Simulation summary

Task: estimate the vdW-DF2 result for orthorhombic gadolinium orthoaluminate.
Answer: isotropic shear modulus 102 GPa, isotropic Young's modulus 256 GPa, isotropic Poisson's ratio 0.252, elastic constant C11 259 GPa, elastic constant C12 115 GPa and elastic constant C13 96.0 GPa
In experiments on it, the shear modulus is 120 GPa (perovskite, isotropic aggregate).

Q: What does optB86b-vdW give for cubic perovskite potassium trifluoronickelate?
A: The isotropic shear modulus is 43.3 GPa, the isotropic Young's modulus is 111 GPa, the isotropic Poisson's ratio is 0.280, the elastic constant C11 is 161 GPa, the elastic constant C12 is 45.8 GPa and the elastic constant C13 is 45.8 GPa.
Measurements on it find a shear modulus of 45.6 GPa (cubic perovskite, 298 K, Hill average of measured single-crystal elastic constants, ultrasonic pulse) and a Poisson's ratio of 0.273 (cubic perovskite, 298 K, Hill average of measured single-crystal elastic constants, ultrasonic pulse).

Q: What does HSE06+D3 give for antiferroelectric orthorhombic lead hafnium oxide?
A: The isotropic shear modulus is 83.3 GPa, the isotropic Young's modulus is 210 GPa, the isotropic Poisson's ratio is 0.258, the elastic constant C11 is 220 GPa, the elastic constant C12 is 99.4 GPa and the elastic constant C13 is 66.5 GPa.

Task: estimate the LAK result for VNaSi₂O₆ pyroxene.
Answer: isotropic shear modulus 77.2 GPa, isotropic Young's modulus 193 GPa, isotropic Poisson's ratio 0.251, elastic constant C11 231 GPa, elastic constant C12 95.0 GPa and elastic constant C13 56.8 GPa

Q: What does LAK give for zinc blende aluminum monophosphide?
A: The isotropic shear modulus is 56.6 GPa, the isotropic Young's modulus is 140 GPa, the isotropic Poisson's ratio is 0.241, the elastic constant C11 is 143 GPa, the elastic constant C12 is 64.2 GPa and the elastic constant C13 is 64.2 GPa.

Q: What does r2SCAN give for holmium manganite in P6₃cm, No. 185?
A: The isotropic shear modulus is 79.2 GPa, the isotropic Young's modulus is 206 GPa, the elastic constant C11 is 238 GPa, the elastic constant C12 is 119 GPa, the elastic constant C13 is 134 GPa and the elastic constant C33 is 341 GPa.

Q: What does r2SCAN give for spinel zinc gallium oxide?
A: The isotropic shear modulus is 86.3 GPa, the isotropic Young's modulus is 226 GPa, the elastic constant C11 is 269 GPa, the elastic constant C12 is 160 GPa, the elastic constant C13 is 160 GPa and the elastic constant C33 is 269 GPa.
Measurements on ZnGa2O4 (Fd-3m) find a Young's modulus of 227 GPa (polycrystal).

Task: estimate the r2SCAN result for body-centered cubic vanadium metal.
Answer: isotropic shear modulus 29.3 GPa, isotropic Young's modulus 83.6 GPa, isotropic Poisson's ratio 0.428, elastic constant C11 280 GPa, elastic constant C12 152 GPa and elastic constant C13 152 GPa
In the lab, V (Im-3m) shows a shear modulus of 46.7 GPa (A2), a Young's modulus of 128 GPa (bcc, 298 K), a Poisson's ratio of 0.36 (bcc), a C11 of 227.9 GPa (single crystal, 293 K, ultrasonic) and a C12 of 119 GPa (single crystal, 300 K).

Q: What does vdW-DF3-opt2 give for chalcopyrite zinc germanium diphosphide?
A: The isotropic shear modulus is 49.5 GPa, the isotropic Young's modulus is 122 GPa, the isotropic Poisson's ratio is 0.238, the elastic constant C11 is 124 GPa, the elastic constant C12 is 54.5 GPa and the elastic constant C13 is 55.7 GPa.

Q: What does BEEF-vdW give for rock salt europous oxide?
A: The isotropic shear modulus is 59.1 GPa, the isotropic Young's modulus is 146 GPa, the isotropic Poisson's ratio is 0.231, the elastic constant C11 is 183 GPa, the elastic constant C12 is 44.0 GPa and the elastic constant C13 is 44.0 GPa.
Experimentally, EuO (Fm-3m) has a C11 of 192 GPa (single crystal, 78 K, ultrasonic velocities) and a C12 of 42 GPa (ultrasonic velocity).

Q: What does r2SCAN+D3 give for diaspore (aluminium oxide hydroxide) in Pnma, No. 62?
A: The isotropic shear modulus is 125 GPa, the isotropic Young's modulus is 298 GPa, the isotropic Poisson's ratio is 0.191, the elastic constant C11 is 357 GPa, the elastic constant C12 is 95.6 GPa and the elastic constant C13 is 76.3 GPa.
As measured, AlO(OH) (Pnma) has a shear modulus of 117.2 GPa (by Brillouin spectroscopy, on a single crystal).

Task: estimate the optB86b-vdW result for rock salt vanadium(III) nitride in Fm3̄m, No. 225.
Answer: isotropic shear modulus 164 GPa, isotropic Young's modulus 421 GPa, isotropic Poisson's ratio 0.288, elastic constant C11 652 GPa, elastic constant C12 171 GPa and elastic constant C13 171 GPa
Measurements on VN (Fm-3m) find a shear modulus of 142 GPa (NaCl type) and a Young's modulus of 357 GPa (NaCl type). Measurements on VN (Fm-3m) find a Poisson's ratio of 0.256 (film, VRH average of measured elastic constants). Measurements on VN (cubic, Fm-3m) find a C11 of 537 GPa (epitaxial single-crystal film on MgO(001), 2.6 um thick, SAW velocity directional variation) and a C12 of 121 GPa (epitaxial single-crystal film on MgO(001), 1.2 um thick, SAW velocity directional variation).

Q: What does r2SCAN+rVV10 give for hexagonal lutetium manganite in P6₃cm, No. 185?
A: The isotropic shear modulus is 80.3 GPa, the isotropic Young's modulus is 210 GPa, the isotropic Poisson's ratio is 0.307, the elastic constant C11 is 244 GPa, the elastic constant C12 is 131 GPa and the elastic constant C13 is 136 GPa.

Task: estimate the revPBE+D3 result for PbFeO(BO3) in Pnma (remark: D3 may have made this false).
Answer: isotropic shear modulus 35.9 GPa, isotropic Young's modulus 91.8 GPa, isotropic Poisson's ratio 0.278, elastic constant C11 66.8 GPa, elastic constant C12 33.4 GPa and elastic constant C13 66.3 GPa

Task: estimate the B3LYP result for CdSb-type zinc monoantimonide.
Answer: isotropic shear modulus 29.5 GPa, isotropic Young's modulus 72.1 GPa, isotropic Poisson's ratio 0.223, elastic constant C11 68.4 GPa, elastic constant C12 25.9 GPa and elastic constant C13 28.1 GPa
Experimentally, it has a shear modulus of 30.6 GPa (polycrystal, 295 K, from ultrasonic speeds and density), a Young's modulus of 80.6 GPa (single crystal, 300 K, Hill average of ultrasonic elastic constants) and a Poisson's ratio of 0.253 (single crystal, 300 K, Hill average of ultrasonic elastic constants).